r2SCAN+rVV10 predicts that cubic yttrium manganese telluride Y2MnTe4 in Fd-3m has an ω_max of 205 cm-1, a highest zone-center longitudinal optical phonon frequency of 205 cm-1, a phonon band center of 114 cm-1, a Debye temperature from the first moment of the phonon density of states of 219 K, a widest phononic band gap of 10 cm-1 and a ZPVE of 21.3 meV atom⁻¹.
r2SCAN+U predicts that a (1 1 1)-oriented cubic strontium cobalt tantalum oxide Sr2CoTaO6 surface in Fm-3m (terminated by half a layer of Co over SrO3) has a surface energy per unit area of 1.84 J/m2.
r2SCAN predicts that tetragonal ruthenium aluminum germanide Ru2AlGe in P4/mmm has a width of the energy range where the principal components of Re ε differ in sign of 0.00 eV and an absorptive part ε2 of the interband dielectric function averaged from 800 to 2500 nm of 5.3.
r2SCAN gives trigonal rubidium indium zirconium fluoride RbInZrF6 in P-31c a me* (DOS) of 1.2 m₀, a conduction band effective density of states Nc at 300 K of 3.4e+19 per cm³, an energy separation to the next conduction band of 1.93 eV, an effective mass (holes) of 1.2 m₀, a m*_DOS,h of 1.5 m₀ and a NV (300 K) of 4.6e+19 per cm³.
HSE06 predicts that CoSb3 in Im-3 has a calculated direct band gap of 0.79 eV. In experiments on it, the band gap is 0.23 eV (skutterudite).
r2SCAN+rVV10 gives a neutral Co vacancy defect in tetragonal Ti4CoPd intermetallic in P4/mmm (24-atom cell) a N(E) within ~0.4 eV of EF of 0.802 states/eV per atom, a spin polarisation near the Fermi level of 2.50 %, a total spin moment ms of the cell of 0.993 Bohr magnetons and a maximum spin magnetic moment on a single atom of 1.302 Bohr magnetons.
r2SCAN with HSE06 band edges gives W at the Ta position in monoclinic AlTaO4 (aluminum orthotantalate) in C2/m a number of singly occupied orbitals in the +1 charge state of 0.00 and a number of singly occupied orbitals in the 0 charge state of 1.
r2SCAN+U gives tetragonal silver copper fluoride AgCuF4 in I4/mcm a site-projected magnetic moment of Ag of 0.51 Bohr magnetons, a site-projected magnetic moment of Cu of -0.69 Bohr magnetons and a site-projected magnetic moment of F of 0.04 Bohr magnetons.
LAK gives rhombohedral In2O3 (indium sesquioxide) in R3m a volume of 13.9 Å³ per atom. When In2O3 (R-3c) is measured, the volume is 12.61 Å³/atom (diffraction).
r2SCAN predicts that monoclinic Ca5Mg6 intermetallic in C2/m has an abs. cross section per particle volume (small sphere in water, 400–700 nm) of 33 μm²/μm³ and an abs. cross section per particle volume (small sphere in water, 700–1350 nm) of 3.7 μm²/μm³.
r2SCAN predicts that tetragonal barium zinc gallium germanide BaZnGaGe2 in I-4m2 has a barium electric field gradient (Vzz) of 2.85 ×10²¹ V/m², an EFG asymmetry (Ba) of 0.00, an absolute value of eQV_zz/h at the barium nucleus of 16.3 MHz, a highest nuclear quadrupole resonance frequency of barium of 8.14 MHz, a zinc electric field gradient (Vzz) of -0.35 ×10²¹ V/m² and an EFG asymmetry (Zn) of 0.00.
r2SCAN predicts that Al substituting for Si at the NiSi2(001)/Si(001) interface (0.84×10¹⁴ per cm²) (remark: the reference site may not be converged; an idealized interface; this method failed its lab check) has an interface segregation energy E_seg with respect to bulk Si of -1.68 eV and a segregation energy from bulk NiSi2 of 0.14 eV.
r2SCAN gives Na3Cr2NpSe6 in C2/m a mean Na Bader volume of 9.6 Å^3, a mean Cr Bader volume of 11.4 Å^3, a mean Np Bader volume of 21.1 Å^3 and a mean Se Bader volume of 33.4 Å^3.
the study of a defect (r2SCAN, against HSE06's band edges) gives the Fe interstitial in triclinic La2Mo2O9 (lanthanum dimolybdate) in P1 an E_form (mid-gap Fermi level, growth conditions favoring the defect) of -0.54 eV and a midgap interstitial formation energy E_form relative to the elemental phase of -0.79 eV.
r2SCAN + SOC gives p-type carriers in orthorhombic AgAlTeS in I2_12_12_1 a maximum power factor per unit relaxation time (PF/τ) at 300 K of 17 ×10¹⁰ W/(m K² s), a maximum power factor per unit relaxation time (PF/τ) at 600 K of 34 ×10¹⁰ W/(m K² s) and a maximum power factor per unit relaxation time (PF/τ) at 900 K of 43 ×10¹⁰ W/(m K² s).
r2SCAN predicts that Au2TaAl in P4mm has an abs. cross section per particle volume (small sphere in water, 400–700 nm) of 13 μm²/μm³ and an abs. cross section per particle volume (small sphere in water, 700–1350 nm) of 5.5 μm²/μm³.
r2SCAN predicts that trigonal Mo4W5 intermetallic in P-3m1 (+1.5% shear strain between [1-100] and [0001]) has a frequency of the lowest Γ-point optical mode (negative values denote imaginary frequencies) of 119.3 cm-1.
r2SCAN+rVV10 predicts that a (1 1 0)-oriented cubic zinc beryllium telluride Zn3BeTe4 surface in P-43m has a surface energy per unit area of 0.46 J/m2.
r2SCAN+U+rVV10 gives triclinic C12H44Cl2MnN8O10 in P-1 a shortest H–O distance of 0.97 angstrom, a shortest H–C distance of 1.09 angstrom, a shortest N–C distance of 1.47 angstrom, a shortest H–Cl distance of 2.15 angstrom and a shortest Mn–O distance of 2.15 angstrom.
r2SCAN gives Sc4CBi2 in I4/mmm a bulk modulus B of 74 GPa.
r2SCAN gives orthorhombic palladium selenide Pd5Se in Cmmm a shortest Pd–Se distance of 2.67 angstrom and a dNN(Pd–Pd) of 2.68 angstrom.
PET-OMat-S (machine-learned potential) predicts that Zr3Co2Sn3 in P-62m has a volume of 19.3 Å³ per atom.
r2SCAN+rVV10 gives monoclinic C14H17ClO3S in P2_1 an energy above the ground-state hull of 167 meV atom⁻¹, a cohesive energy of 4.70 eV atom⁻¹ and a volumetric mass density of 1.43 g cm⁻³.
PBEsol predicts that rhombohedral sodium gallium selenide NaGaSe2 in R-3m has a hole effective mass (harmonic mean over directions) of 0.466 m₀, a Hill shear modulus of 27.16 GPa, a Hill Young's modulus EH of 68.44 GPa, a C11 of 95.78 GPa and a C12 of 39.18 GPa.
r2SCAN gives BaAuGa in P213 an interband part of Im ε(ω) at a photon energy of 3 eV of 9.5 and an interband part of Im ε(ω) at a photon energy of 5 eV of 4.0.
B3LYP gives CdZn3S2Te2 in R3m a calculated min. direct gap of 1.014 eV.
rSCAN predicts that hexagonal NbIr3 intermetallic in P6_3/mmc (remark: doubtful: it includes the strain energy of another functional's geometry) has a formation energy from the elements of -0.65 eV atom⁻¹.
r2SCAN predicts that Lu2O2S in P-3m1 (at 300 K) has a κL along a of 17 W/m·K, a b-direction phonon thermal conductivity kph of 17 W/m·K and a lattice part of the thermal conductivity along c of 11 W/m·K.
r2SCAN gives monoclinic KAc2NpO6(O2) in P2/m an energy above the ground-state hull of 92 meV atom⁻¹, a cohesive energy of 5.71 eV atom⁻¹, a volumetric mass density of 7.03 g cm⁻³ and a ΔEf with SOC of -2.820 eV atom⁻¹.
r2SCAN gives monoclinic Pd2Ag5Au4 intermetallic in P2/m a palladium electric field gradient (Vzz) of -0.77 ×10²¹ V/m², an absolute value of eQV_zz/h at the palladium nucleus of 12.3 MHz and a highest nuclear quadrupole resonance frequency of palladium of 3.60 MHz.
r2SCAN predicts that tetragonal magnesium zirconium titanium carbide MgZrTi2C in P4/mmm has an unscreened Drude plasma energy of 1.99 eV, an energy of the lowest-lying plasmon of 9.09 eV, a solar-weighted absorptance of an optically thick sample of 48 %, a daylight transmittance of a 10 nm film of 26 % and an absorptive part ε2 of the interband dielectric function averaged from 800 to 2500 nm of 25.
r2SCAN predicts that trigonal CaTiVCoCu in P-3m1 has a volume of 19.3 Å³ per atom.